Simulation summary

Q: What does r2SCAN give for monoclinic Cr₂VTe₄ in Cm?
A: The magnetic polarization J is 0.60 T and the degree of spin polarisation at the Fermi energy is 97 %.

Q: What does HSE06 with spin–orbit coupling give for free holes in In₂Te₅(I) in Cc?
A: The Seebeck coefficient at 900 K and a carrier concentration of 1e+18 cm⁻³ is 679 uV/K, the Seebeck coefficient at 900 K and a carrier concentration of 1e+19 cm⁻³ is 493 uV/K, the Seebeck coefficient at 900 K and a carrier concentration of 1e+20 cm⁻³ is 297 uV/K and the Seebeck coefficient at 900 K and a carrier concentration of 1e+21 cm⁻³ is 116 uV/K.

Task: estimate the HSE06 result for glaserite-type K₃YV₂O₈.
Answer: ρ_calc 3.129 g cm⁻³, mean nearest-neighbour distance 1.951 angstrom, a 5.930 angstrom, lattice parameter c 7.598 angstrom and average Y-site bond length (6 nearest neighbors) 2.247 angstrom
When K3YV2O8 (P-3m1) is measured, a = 5.889, c = 7.63 Å (293 K, diffraction).

Task: estimate the r2SCAN+U result for SrCo2O4 in Pmmn.
Answer: shear modulus G 71.2 GPa, Young modulus 185 GPa, Poisson's ratio 0.30, ρ_calc 5.57 g cm⁻³, inverse volume compressibility 156 GPa and universal anisotropy factor AU 1.9

Task: estimate the r2SCAN result for Cs2S2O6 in P63mc.
Answer: cV(298 K) 0.417 kJ/(kg K)

Task: estimate the r2SCAN+U result for monoclinic LaZnFeSnO₆ in Pc.
Answer: hole effective mass at 19° from the a axis 4.8 m0, b-axis hole effective mass 5.8 m0 and hole eff. mass (19° from ab-plane normal) 8.9 m0

Task: estimate the r2SCAN result for cubic Co₅AuS₈ in F4̄3m.
Answer: magnetic moment 0.14 μ_B/atom

Task: estimate the r2SCAN result for tetragonal ordered Hf₀.₅Zr₀.₅Ag₂ in P4/mmm.
Answer: D(EF) 0.31 per eV per atom

Q: What does HSE06 with r2SCAN's spin-orbit shift give for the 2D heterostructure WTeS/TiNBr?
A: The theoretical Eg(TiNBr) is 1.60 eV and the theoretical Eg(WTeS) is 1.65 eV.

Q: What does r2SCAN give for orthorhombic ordered Cd₀.₅Hg₀.₅S₀.₅Se₀.₂₅Te₀.₂₅ in Amm2?
A: The a is 4.350 angstrom, the b is 8.708 angstrom, the lattice parameter c is 12.23 angstrom, the ρ_calc is 6.431 g cm⁻³ and the mean nearest-neighbour distance is 2.619 angstrom.

Q: What does r2SCAN+rVV10 give for orthorhombic Pb₆LaO₇Br in Cmcm?
A: The average QTAIM charge of Pb is 1.23 e, the average QTAIM charge of La is 2.21 e, the average QTAIM charge of O is -1.27 e and the average QTAIM charge of Br is -0.72 e.

Task: estimate the LDA result for D019 Mg₀.₇₅Cd₀.₂₅.
Answer: formation enthalpy -0.09 eV atom⁻¹
When it is measured, the formation enthalpy is -22.6 kJ/mol for Mg3Cd (DO19).